trigonal ZnGaAsPo (P3m1) by r²SCAN => B0 53 GPa
monoclinic Rb₃AlO₃ (C2/m) by r²SCAN => B0 42 GPa
orthorhombic HfVAs (Pnma) by r²SCAN => B0 137 GPa
trigonal Mg₂ScS₃ (P-3m1) by r2SCAN+rVV10 => B0 89 GPa
tetragonal K₂HgSnS₄ (I-42m) by r²SCAN => B0 26 GPa
trigonal Ba₂SrSb₂ (P-3m1) by r2SCAN+rVV10 => B0 30 GPa
BaAs2Sb (C2/m) by PBEsol => B0 35 GPa
hexagonal TiVSnC (P6₃mc) by r2SCAN+rVV10 => B0 151 GPa
monoclinic Zr₄C₃O (C2/m) by r²SCAN => B0 224 GPa
Ni4TaNb3Sb4O24 (P2) by r2SCAN+U => B0 203 GPa
Ni2Bi (Fd-3m) by HSE06 => B0 113 GPa
Fe2TiO5 (C2/m) by r2SCAN+U => B0 122 GPa
orthorhombic perovskite CaMnO₃ by r2SCAN+U+rVV10 => B0 198 GPa [expt.: bulk modulus 195 GPa (orthorhombic perovskite, 300 K, synchrotron powder XRD in diamond anvil cell)]
triclinic SnV₂Br₆ (P-1) by r2SCAN+rVV10 => B0 19 GPa
antiperovskite Li₃OBr (Pm-3m) by r²SCAN => B0 53 GPa
triclinic Na₄PbO₄ (P-1) by r²SCAN => B0 50 GPa
orthorhombic LiCoPdO₄ (Imma) by r2SCAN+U => B0 145 GPa
orthorhombic V₁₁Ge₈ (Pnma) by r²SCAN => B0 129 GPa
SrNiSnGe2 (I4mm) by PET-OMat-S (machine-learned potential) => B0 66 GPa
wurtzite-stannite Cu₂ZnSnS₄ by r²SCAN => B0 76 GPa [expt.: Cu2ZnSnS4 (ordered kesterite, I-4): bulk modulus 74 GPa (300 K, high-pressure powder XRD)]
cubic Hf₂MoPd (Fm-3m) by PBEsol => B0 178 GPa
hexagonal Na₂Zn₂GeSn (P-6m2) by r²SCAN => B0 30 GPa
jacutingaite (HgPt₂Se₃) by r²SCAN => B0 62 GPa
rhombohedral In₂SnSb (R3m) by PBEsol => B0 46 GPa